DFT results

Ba3B2N4 (barium nitridoborate) (Pm-3m, cubic)
functional: an estimate of Ce³⁺'s light (r2SCAN+U ΔSCF and a learned potential's force constants)
estimated Ce³⁺ Stokes shift: 0.20 eV
estimated FWHM of each of the two Ce³⁺ emission bands at room temperature: 191 meV

Sr3Ga2O6 (R-3), site: Sr2
functional: an estimate of Ce³⁺'s light (r2SCAN+U ΔSCF and a learned potential's force constants)
remark: in a strongly distorted host
estimated Ce³⁺ Stokes shift: 0.42 eV
estimated FWHM of each of the two Ce³⁺ emission bands at room temperature: 260 meV

N-melilite (Y2Si3O3N4)
functional: an estimate of Ce³⁺'s light (PBEsol ΔSCF and a learned potential's force constants)
estimated Ce³⁺ Stokes shift: 0.19 eV
estimated FWHM of each of the two Ce³⁺ emission bands at room temperature: 192 meV

calcium ferrite-type strontium scandate
functional: an estimate of Ce³⁺'s light (r2SCAN+U ΔSCF and a learned potential's force constants)
estimated Ce³⁺ Stokes shift: 0.28 eV
estimated FWHM of each of the two Ce³⁺ emission bands at room temperature: 219 meV

Sr3Mg4ON4 (C2/m, monoclinic)
functional: an estimate of Ce³⁺'s light (r2SCAN+U ΔSCF and a learned potential's force constants)
estimated Ce³⁺ Stokes shift: 0.17 eV
estimated FWHM of each of the two Ce³⁺ emission bands at room temperature: 170 meV

BaMg2GaAlN4 (I-4)
functional: an estimate of Ce³⁺'s light (PBEsol ΔSCF and a learned potential's force constants)
estimated Ce³⁺ Stokes shift: 0.15 eV
estimated FWHM of each of the two Ce³⁺ emission bands at room temperature: 155 meV

BaSr2AlO4F (I4/mcm, tetragonal)
functional: an estimate of Ce³⁺'s light (PBEsol ΔSCF and a learned potential's force constants)
estimated Ce³⁺ Stokes shift: 0.16 eV
estimated FWHM of each of the two Ce³⁺ emission bands at room temperature: 163 meV

Sr2CaAlO4F (P4/mbm, tetragonal)
functional: an estimate of Ce³⁺'s light (PBEsol ΔSCF and a learned potential's force constants)
estimated Ce³⁺ Stokes shift: 0.21 eV
estimated FWHM of each of the two Ce³⁺ emission bands at room temperature: 188 meV